Simulation summary

With PBEsol, we obtain for B20 CoSi (P213) (at 4.5 GPa) a lowest optical phonon frequency at Γ (imaginary shown as negative) of 213.7 cm⁻¹, an average linear thermal expansion coefficient at 300 K of 7.468 10⁻⁶/K, a mode-averaged Grüneisen parameter at T = 300 K of 1.768, a C_p at 300 K of 42.16 J/(mol K) and a standard entropy at 298.15 K of 38.82 J/(mol K). When CoSi (P213) at ambient pressure is measured, the linear thermal expansion coefficient is 9.8 10⁻⁶/K (300 K, dilatometry), the heat capacity is 10.6 cal/(mol K) (293 K) and the standard entropy is 42.7 J/(mol K) (298 K).